Within PBEsol+DMFT, NiAg2Cu4 in R3m (at 5 GPa) is found to have a largest screened d-shell local moment in the paramagnetic phase of 0.277 μB, an instantaneous d-shell moment (maximum over sites) of 1.006 μB and a mass enhancement factor of 1.609.
Within DFT-r2SCAN, VMoMn$_2$Si$_2$ in P-62m, No. 189 is found to have a cell volume per atom of 13.1 Å³ per atom.
Aluminum on the beryllium site in CdBeS$_2$ in Pna2$_1$, No. 33 was studied in r2SCAN with HSE06 band edges (remark: further charges may be stable), where its (1+/1-) level relative to the valence band maximum equals 3.52 eV and its (1+/1-) level's depth below the conduction band minimum equals 0.08 eV.
Within r2SCAN+U, CdCo(AsO$_4$)(OH) in Pnma, No. 62 is found to have a one-dimensional rms displacement of Cd atoms at 0 K of 0.047 Å, a one-dimensional rms displacement of Co atoms at 0 K of 0.042 Å, a one-dimensional rms displacement of H atoms at 0 K of 0.124 Å, a one-dimensional rms displacement of As atoms at 0 K of 0.036 Å and a one-dimensional rms displacement of O atoms at 0 K of 0.061 Å.
Within HSE12s+SOC, Ge3Si4C7 in R3m is found to have a calculated electronic band gap of 2.66 eV.
RbAg$_2$HfF$_8$ in C2/m, No. 12 was studied in DFT-r2SCAN, where its cell volume per atom equals 18.4 Å³ per atom.
Within DFT-r2SCAN, LaZn$_2$Al$_2$ in I4/mmm, No. 139 is found to have an unscreened plasma frequency of 4.75 eV, a √⟨v_F²⟩ of 7.57 ×10⁵ m/s, a λ × ρ$_0$ of 17.6 ×10⁻¹⁶ Ω m², a smallest principal plasma frequency of 3.78 eV, a largest principal plasma frequency of 5.17 eV and a product of bulk resistivity and mean free path (ρ$_{0λ}$) along the optimal axis of 15.8 ×10⁻¹⁶ Ω m².
CuMn$_5$(PO$_4$)$_6$ in P1, No. 1 was studied in r2SCAN+U, where its copper electric field gradient (V$_{zz}$) equals 29.0 ×10²¹ V/m², its (V$_{xx}$ − V$_{yy}$)/V$_{zz}$ at the Cu site equals 0.07, its magnitude of C$_Q$(Cu) equals 154 MHz and its position of the highest-frequency peak in the copper NQR spectrum equals 77.2 MHz.
Ba3Pd4Bi4 in Pmmm was studied in r2SCAN+rVV10, where its reflectivity (450 nm) equals 41 %, its reflectivity (550 nm) equals 42 %, its reflectivity (633 nm) equals 41 % and its reflectivity (650 nm) equals 40 %.
Rb$_2$BaCdP$_2$ in Pmc2$_1$, No. 26 was studied in r2SCAN+rVV10, where its electron DOS effective mass equals 0.19 m_e, its effective DOS N$_c$ (T = 300 K) equals 2.1e+18 per cm³, its spacing of the two lowest CBs equals 1.18 eV, its hole effective mass equals 0.68 m_e, its DOS effective mass m*$_{DOS}$ (holes) equals 1.1 m_e and its effective density of states in the valence band at 300 K equals 2.7e+19 per cm³.
Within DFT-r2SCAN, BaLaMgRuO$_6$ in I-4, No. 82 is found to have a magnetic moment of 0.00 μ_B/atom.
zincite (zinc(II) oxide) was studied in DFT-r2SCAN, where its lowest Γ-point phonon frequency excluding acoustic modes (imaginary reported as negative) equals 92.09 1/cm, its mean phonon thermal conductivity κ$_{ph}$ at a temperature of 300 K equals 50.01 W/m-K, its κ$_L$ perpendicular to c at 300 K equals 48.18 W/m-K, its κ$_L$ along the c axis at 300 K equals 53.67 W/m-K and its average lattice thermal conductivity of the isotopically pure crystal at 300 K equals 55.52 W/m-K. In the lab, ZnO (P63mc) shows a thermal conductivity of 54 W/(m K) (300 K, handbook value), a thermal conductivity of 60 W/(m K) (wurtzite, in the basal plane) and a thermal conductivity of 54 W/(m K) (single crystal, along c, 300 K).
D019 Fe3Sn in P63/mmc (-2.4% biaxial strain in the (0001) plane) was studied in DFT-r2SCAN, where its unit cell dimension a equals 5.351 Å, its unit-cell edge length c equals 4.411 Å, its theoretical density equals 8.692 g cm⁻³, its nearest-neighbor distance averaged over all atoms equals 2.512 Å, its shortest bond length from Sn to its first coordination sphere equals 2.678 Å and its maximum distance from Sn to its first-shell neighbors equals 2.767 Å. As measured, unstrained Fe3Sn (D0_19, P63/mmc) has a = 5.46, c = 4.36 Å (phase stable 760-900 C).
MgHfN2 in Pnma was studied in DFT-r2SCAN, where its distance to the convex hull equals 49 meV per atom, its cohesion energy equals 6.04 eV per atom, its theoretical density equals 7.38 g cm⁻³ and its energy of formation including the spin-orbit interaction equals -1.630 eV per atom.
BaLaAgO$_3$ in P2$_1$/m, No. 11 was studied in DFT-r2SCAN, where its lanthanum electric field gradient (V$_{zz}$) equals 16.1 ×10²¹ V/m², its (V$_{xx}$ − V$_{yy}$)/V$_{zz}$ at the La site equals 0.25, its magnitude of C$_Q$(La) equals 80.3 MHz and its position of the highest-frequency peak in the lanthanum NQR spectrum equals 17.1 MHz.
LaCu7O12 in Im-3 was studied in r2SCAN and PBEsol+U, where its frequency of the most intense IR-active phonon equals 534 1/cm, its maximum IR mode intensity equals 10854 km/mol, its combined IR intensity of all vibrational modes equals 13681 km/mol and its maximum polar LO phonon wavenumber equals 609 1/cm.